Calculated properties

[r2SCAN] Zr2Pd/O-terminated diamond(100) Schottky contact: interface energy = -5.88 J/m²
[r2SCAN] Sc2InS [R3m, No. 160]: bulk modulus = 80 GPa
[HSE06] AgF, 2D sheet, biaxial in-plane strain ε = +1%: electron affinity = 4.9 eV
[r²SCAN shifted to the HSE06 gap] LiZnAlF6 [P-31c, No. 163]: refractive index at 589 nm (across c) = 1.43, refractive index at 589 nm (along c) = 1.40
[HSE06] Pb3Y2Si3O12 [P63/m, No. 176]: calculated least direct gap = 4.10 eV, calculated band gap with spin-orbit coupling = 3.91 eV
[PBEsol] Bi3AsSe2 [C2/c], wavelength: 555, thickness: 200: least plasma energy over polarisations = 5.30 eV, ratio of the second-greatest to the greatest of the three principal plasma energies = 0.70, reflectance at 555 nm = 80 %, plasmonic quality −ε1/ε2 at 555 nm = 1.24, lightness L* = 91.7, redness a* = 0.00
[DD-r²SCANH with spin-orbit coupling] La2Mo3O12 [C2/c]: calculated band gap = 6.2 eV; vs experiment: band gap = 3.6 eV (crystalline La2Mo3O12 with isolated MoO4 tetrahedra, powder, diffuse reflectance)
[r2SCAN] IrZn4 [C2/c, No. 15] (remark: metallic, and in good metals electrons carry most of the heat): bulk over shear modulus = 2.56, longitudinal sound speed = 4.38 km/s, transverse sound speed = 2.22 km/s, mean sound speed = 2.49 km/s, Debye temperature = 309 K, minimum lattice thermal conductivity = 0.85 W/(m K)
[r²SCAN+rVV10] Gd6CoTe2 [P-62m, No. 189]: sizes of spin moments (with spin-orbit coupling, Co) = 1.31 μB, net spin moment (with spin-orbit coupling) = 46.06 μB per formula unit
[HSE12] Rh5CuAl6 [Cmmm]: density of states within about 0.4 eV of the Fermi level = 0.229 states/eV per atom
[r2SCAN] ZrPtZn11 [C2/m, No. 12]: field gradient Vzz (Zr) = -1.82 ×10²¹ V/m², field gradient's asymmetry (Zr) = 0.42, quadrupole coupling size (Zr) = 7.73 MHz, highest NQR line (Zr) = 2.24 MHz
[HSE06] VPt3 [P63/mmc, No. 194]: net moment = 0.3 μB/atom; vs experiment: VPt3 (Pm-3m): saturation moment per atom = 0.025 μB (4.2 K, high-field magnetization to 150 kOe)